First-principles data

compound & symmetry & system & theory & remark & result & experimental value \\
\hline
GaSe$_{2}$ & P$\bar{1}$, no. 2 & - & r2SCAN+rVV10 & - & hole density-of-states effective mass 5.1 m₀; N$_{v}$ at room temperature 2.8e+20 per cm³; energy separation between the two highest valence bands 0.96 eV & - \\
Sc4CuSeS2 & P2/m & - & MACE-MPA-0 (machine-learned potential) & - & cell volume per atom 18.6 Å3/atom & - \\
Gd3GaO6 & Cmc21 & at 600 K & r²SCAN & - & phonon frequency below which 50% of the heat is carried 51 1/cm; phonon frequency below which 90% of the heat is carried 145 1/cm & - \\
O3-type sodium chromium disulfide & - & 300 K & r²SCAN & - & intragranular κ$_{lat}$ along the a axis (grain size 100 nm) 9.8 W/(m K); lattice thermal conductivity κ$_{L}$ of an individual 100 nm crystallite along the b axis 9.8 W/(m K); intragrain lattice thermal conductivity along c for a grain size of 100 nm 2.8 W/(m K) & - \\
Bi2Ge2Se5 & P-3m1 & - & r2SCAN + spin-orbit coupling & The undoped crystal's own electrons and holes change the coefficient by 10 μV/K or more up to 10¹⁹ per cm³ at 600 K and up to 10²⁰ at 900 K, and the second set's often at heavier doping and lower temperature too. Those values hang on the gap, and on giving electrons and holes the same relaxation time. r2SCAN usually makes a gap too narrow. HSE06 gives these bands a gap of 0.39 eV & 300 K intrinsic carrier concentration 4.5e+16 per cm³; 600 K intrinsic carrier concentration 2.9e+18 per cm³; 900 K intrinsic carrier concentration 1.7e+19 per cm³ & - \\
YVW$_{2}$O$_{8}$ & P2/c, no. 13 & - & HSE06 & - & calculated band gap 0.93 eV & - \\
rhombohedral Al4C3 & R-3m & - & GW (G₀W₀@r2SCAN) & - & calculated band gap 2.40 eV & band gap 2.3 eV (single crystal, optical absorption) \\
indium tantalate & Cmmm, no. 65 & - & r2SCAN shifted to the HSE06 gap & - & long-wavelength refractive index 2.07; high-frequency dielectric constant 4.27; refractive index at 589 nm 2.11; long-wavelength birefringence 0.197; refractive-index anisotropy at 589 nm 0.211; Abbe coefficient 33 & - \\
Ca$_{2}$IrPt$_{3}$Ga$_{4}$ & P$\bar{4}$m2, no. 115 & - & r²SCAN & - & bandgap calculated with spin–orbit coupling (SOC) 0.00 eV & - \\
FeCr$_{2}$Se$_{4}$ & C2/m, no. 12 & - & Boltzmann equation in r2SCAN & without scattering by spins & ratio of maximum to minimum directional lattice thermal conductivity at room temperature from the Boltzmann transport equation with the r2SCAN functional 1.60; smallest eigenvalue of the κ$_{L}$ tensor at room temperature (r2SCAN-BTE) 2.27 W/(m K); r2SCAN direction-averaged lattice thermal conductivity κ$_{L}$ at room temperature 3 W/(m K) & - \\
zinc-blende cadmium(II) oxide & - & holes & r2SCAN + spin-orbit coupling & The undoped crystal's own electrons and holes change the coefficient by 10 μV/K or more up to 10¹⁹ per cm³ at 300 K, up to 10²⁰ at 600 K and up to 10²⁰ at 900 K, and the second set's often at heavier doping and lower temperature too. Those values, of which some even have their sign reversed, hang on the gap, and on giving electrons and holes the same relaxation time. r2SCAN usually makes a gap too narrow. HSE06 gives these bands a gap of 0.97 eV & thermopower at room temperature for a doping level of 1e+18 cm⁻³ -71 uV/K; thermopower at room temperature for a doping level of 1e+19 cm⁻³ 154 uV/K; thermopower at room temperature for a doping level of 1e+20 cm⁻³ 265 uV/K; thermopower at room temperature for a doping level of 1e+21 cm⁻³ 110 uV/K & - \\
AlSiP & P3m1, no. 156 & - & r²SCAN & - & lattice constant a 3.859 Å; c-axis lattice parameter 9.521 Å; calculated density 2.327 g/cm³; ⟨d$_{NN}$⟩ 2.335 Å & - \\
Sc$_{2}$Fe$_{3}$Si & P6$_{3}$/mmc, no. 194 & - & r²SCAN & - & first-neighbor distance r(Fe–Fe) 2.44 Å; shortest Fe–Si bond length 2.49 Å; shortest Sc–Fe bond length 2.87 Å & - \\
BaMn$_{2}$Sb$_{2}$ & I4/mmm, no. 139 & - & r2SCAN+rVV10 & - & pressure derivative of the band gap -62.0 meV/GPa; calculated volume deformation potential of the band gap a$_{V}$ 2.61 eV; d ln M/d ln V 0.25; B 42.1 GPa & - \\
CuHg$_{2}$GaSe$_{4}$ & I$\bar{4}$, no. 82 & - & r2SCAN+rVV10 & - & CIELAB lightness L* 63; CIELAB a* 2; CIE 1976 b* coordinate 6; CIELAB chroma 6 & - \\
CaAuBi & F$\bar{4}$3m, no. 216 & n-type conduction & r2SCAN + spin-orbit coupling & The undoped crystal's own electrons and holes change the coefficient by 10 μV/K or more up to 10²⁰ per cm³ at 300 K, up to 10²⁰ at 600 K and up to 10²¹ at 900 K, and the second set's often at heavier doping and lower temperature too. Those values hang on the overlap, and on giving electrons and holes the same relaxation time. r2SCAN can close a real gap. HSE06 gives these bands no gap & thermopower at 600 K for a doping level of 1e+18 cm⁻³ -56 uV/K; thermopower at 600 K for a doping level of 1e+19 cm⁻³ -56 uV/K; thermopower at 600 K for a doping level of 1e+20 cm⁻³ -54 uV/K; thermopower at 600 K for a doping level of 1e+21 cm⁻³ -37 uV/K & - \\
NH$_{4}$VO$_{3}$ & Pbcm, no. 57 & - & r2SCAN+rVV10 & - & calculated smallest direct band-gap energy E$_{g}$,dir 3.55 eV & - \\
Fe$_{3}$GaC$_{2}$ & P6$_{3}$/mmc, no. 194 & - & GGA-PBEsol & - & isotropic aggregate V$_{S}$ 3.269 km s⁻¹; θ$_{D}$^el 513.7 K & - \\
CaCoIn$_{5}$ & P4/mmm, no. 123 & - & r²SCAN & - & bulk resistivity times mean free path along the axis where the product is largest 26.7 ×10⁻¹⁶ Ω m² & - \\
ZnCr$_{2}$Se$_{2}$S$_{2}$ & F$\bar{4}$3m, no. 216 & 600 K & r²SCAN & - & phonon frequency below which 50% of the heat is carried 44 1/cm; phonon frequency below which 90% of the heat is carried 91 1/cm & - \\
UCr$_{2}$Tl$_{2}$S$_{6}$ & C2/m & - & r²SCAN & - & mean Bader atomic volume of thallium 30.5 Å^3; mean Bader atomic volume of chromium 10.0 Å^3; mean Bader atomic volume of uranium 19.0 Å^3; mean Bader atomic volume of sulfur 26.4 Å^3 & - \\
Ca2In3Ga2 & C2/m & - & r²SCAN & - & elastic stiffness constant C$_{44}$ 19.7 GPa; elastic stiffness constant C$_{55}$ 23.2 GPa; elastic stiffness constant C$_{66}$ 23.9 GPa; elastic stiffness constant C$_{15}$ -3.6 GPa; elastic stiffness constant C$_{25}$ -0.4 GPa; elastic stiffness constant C$_{35}$ -2.2 GPa & - \\
CaBiMn$_{2}$O$_{6}$ & Pmn2$_{1}$, no. 31 & - & HSE06 & - & calculated E$_{g}$ (one spin channel) 3.43 eV & - \\
K2TeI6 & P21/c & - & r2SCAN+rVV10 & - & convex hull distance ΔE$_{hull}$ 0.0 meV per atom; E$_{coh}$ 2.31 eV per atom; calculated density 4.34 g/cm³; ΔE$_{f}$ with SOC -0.845 eV per atom & - \\